TiAl2Si (space group P42/mmc)
functional: r2SCAN meta-GGA
formation energy: -0.40 eV per atom

HfSiO4 with a crystalline AgMo overlayer, with 4.5 interfacial O atoms per nm²
functional: r2SCAN meta-GGA
remark: a learned potential made the glass
work function of the parted electrode: 4.744 eV
unrelaxed work of separation: 1.404 J/m²

orthorhombic CaO5V2 (space group #59)
functional: r2SCAN+U
mean linear thermal expansion (100 K): 4.8 ppm/K
mean linear thermal expansion (200 K): 8.3 ppm/K
mean linear thermal expansion (300 K): 9.9 ppm/K
mean linear thermal expansion (400 K): 10.7 ppm/K
mean linear thermal expansion (500 K): 11.1 ppm/K
mean linear thermal expansion (700 K): 11.6 ppm/K

Al4B6O15 (space group R3), Al on B's site, site 9b at 0.2 0.14 0.66
functional: r2SCAN with HSE06 band edges
remark: further charges may be stable
zero phonon line (hole capture at charge -2): 5.86 eV
relaxation energy (hole capture at charge -2): 1.77 eV
mean phonon energy (hole capture at charge -2): 102 meV
lower bound on the Huang Rhys factor (hole capture at charge -2): 17.4
classical barrier to nonradiative capture (hole capture at charge -2): 2.38 eV
emission peak if radiative (hole capture at charge -2): 4.10 eV

triclinic Co3La4MnO12 (space group #2)
functional: r2SCAN+U
vibrational free energy (50 K): 58 meV/atom
vibrational free energy (100 K): 56 meV/atom
vibrational free energy (200 K): 46 meV/atom
vibrational free energy (298 K): 28 meV/atom
vibrational free energy (600 K): -66 meV/atom
vibrational free energy (1000 K): -247 meV/atom

monoclinic CeHo2K3S6 (space group #12)
functional: r2SCAN+rVV10
electron mass (along b): 0.72 m_e
electron mass (at 8° from a): 0.73 m_e
electron mass (at 8° from the normal to the ab plane): 0.78 m_e

orthorhombic Ga2SeTe (space group #46), (001) in-plane biaxial strain of +3%
functional: GW (G₀W₀@HSE06)
calculated band gap: 0.84 eV
observed: GaTe0.5Se0.5 (alloy, monoclinic, C2/m): band gap = 1.8 eV (nanostructure, photoluminescence)

rhombohedral AuRh3Y2 (space group #166)
functional: r2SCAN meta-GGA
interband ε2 (3 eV): 14
interband ε2 (5 eV): 6.8

triclinic C6H10Ag2I2N2S2 (space group #2)
functional: r2SCAN+rVV10
shear modulus: 6.6 GPa
Young's modulus: 17.3 GPa
Poisson ratio: 0.31
density: 3.36 g/cm³
hydrostatic bulk modulus: 14.4 GPa
universal anisotropy index: 1.2

rhombohedral BaTe2Tl2 (space group #166), temperature: 300
functional: Boltzmann equation in r2SCAN+rVV10
mean lattice thermal conductivity in r2SCAN with dispersion forces at 300 K: 0.68 W/(m K)
lattice thermal conductivity in its worst direction at 300 K by the Boltzmann equation in r2SCAN: 0.67 W/(m K)
ratio of the best direction's lattice thermal conductivity to the worst's at 300 K by the Boltzmann equation in r2SCAN: 1.05
mean width of the phonons, as a share of their frequency, at 300 K by the Boltzmann equation in r2SCAN: 5.40 %
share of the lattice thermal conductivity that is tunnelling between modes at 300 K by the Boltzmann equation in r2SCAN: 16.00 %

cubic LuNiZn4 (space group #216), in the LuRuZn4 lattice
functional: HSE06 hybrid DFT
calculated band gap: 0.00 eV

monoclinic Be3(AsO4)2·2H2O (space group #15)
functional: r2SCAN meta-GGA
electronic permittivity: 2.62
ionic permittivity: 3.42
refractive index: 1.62
birefringence: 0.013
reflectance below the gap: 0.056
electronic polarisability: 15.7 Å³ per formula unit

hexagonal GaN, nearest-neighbor Zn(Ga)–Cd(Ga) pair
functional: HSE06 hybrid DFT
binding energy (positive if they attract) (Fermi level at the valence band's top): 0.30 eV
binding energy (positive if they attract) (Fermi level at mid-gap): -0.50 eV
binding energy (positive if they attract) (Fermi level at the conduction band's bottom): -0.50 eV
binding energy (positive if they attract) (between neutral defects): 0.30 eV

orthorhombic LiP (space group #19)
functional: r2SCAN meta-GGA
calculated band gap: 1.26 eV

CdSe (space group P63mc), interstitial Se, in the growth that favours it most
functional: r2SCAN+rVV10 with HSE06 band edges
formation energy with Fermi level in mid gap: 1.58 eV

rhombohedral HfSb4Zr3 (space group #146)
functional: r2SCAN meta-GGA
states at the Fermi level per eV per atom of its element (Hf 5d): 0.59
states at the Fermi level per eV per atom of its element (Zr 4d): 0.67
states at the Fermi level per eV per atom of its element (Sb 5s): 0.014
states at the Fermi level per eV per atom of its element (Sb 5p): 0.12

rhombohedral B6O18RhSr6Y (space group #148), V(Rh)
functional: r2SCAN with HSE06 band edges
remark: further charges may be stable
emission width at 300 K (electron capture at charge -2): 0.84 eV

orthorhombic AgInO4Pd (space group #74)
functional: r2SCAN meta-GGA
r2SCAN gap without the coupling: 0.37 eV

PtGeSi (space group P21/c)
functional: r2SCAN meta-GGA
plasma frequency: 5.03 eV
rms Fermi velocity: 6.83 ×10⁵ m/s
resistivity times mean free path: 14.3 ×10⁻¹⁶ Ω m²
lowest plasma frequency: 3.84 eV
highest plasma frequency: 6.27 eV
resistivity times mean free path along best axis: 10.0 ×10⁻¹⁶ Ω m²

ilmenite-type MgO3Sn (space group #148), Mg(i), under the most favorable growth conditions for the defect
functional: r2SCAN with HSE06 band edges
remark: further charges may be stable
formation energy with Fermi level in mid gap: 0.78 eV

trigonal C4Mn2MoSi (space group #156)
functional: HSE06 hybrid DFT
magnetic moment: 0.84 μB per atom

Tl2CdZnF6 (space group P4/mmm), at 2 GPa
functional: B3PW91
remark: doubtful: the step to a band edge, which was taken from another method's bands, may not hold here
calculated band gap: 5.32 eV

tetragonal CrGaO6W (space group #102), 600 K
functional: r2SCAN+U
cubic forces at classical thermal displacements percent of harmonic: 19
four phonon percent of heat carrying phonons scattering: 8
tunnelling percent of conductivity: 15

tetragonal CuI4Li2 (space group #111)
functional: r2SCAN+rVV10
energy above hull: 85 meV/atom
cohesive energy: 2.65 eV/atom
density: 4.17 g/cm³
formation energy with spin-orbit coupling: -0.758 eV/atom

rhombohedral CoCr2GeO6 (space group #146)
functional: r2SCAN+U
mean Bader charge (Co): 1.41 e
mean Bader charge (Cr): 1.88 e
mean Bader charge (Ge): 2.49 e
mean Bader charge (O): -1.28 e

NaBeAs (space group P4/nmm)
functional: DFT (PBEsol)
formation energy: -0.38 eV per atom

tetragonal IrLa8Pt5 (space group #82)
functional: r2SCAN+SOC
density of states within about 0.4 eV of the Fermi level: 0.819 states/eV per atom

monoclinic Al3C3V4W2 (space group #15)
functional: r2SCAN meta-GGA
interband ε2 (0.5 eV): 55
interband ε2 (0.75 eV): 26
interband ε2 (1 eV): 18
interband ε2 (1.25 eV): 16
interband ε2 (1.5 eV): 19
interband ε2 (2 eV): 13

CaV4O8 (space group C2/m)
functional: r2SCAN+U
electron effective mass: 3.50 electron masses

β-HgI2O6
functional: r2SCAN+rVV10 and r2SCAN
largest shear thickness coupling k2: 3.1 %
largest clamped film e31f: 0.38 C/m²
largest harvesting figure: 1.1 GPa

P63mc AlN(11-20) on Fm-3m MgS(100)
functional: r2SCAN+rVV10 with HSE06 band edges
valence offset (film less substrate): -0.330 eV
conduction offset (film less substrate): 1.48 eV

K2MnF5·H2O (space group P21/m)
functional: r2SCAN+U
energy above hull: 0.0 meV/atom
density: 2.79 g/cm³
observed: density = 2.71 g/cm³ (298 K, pycnometry)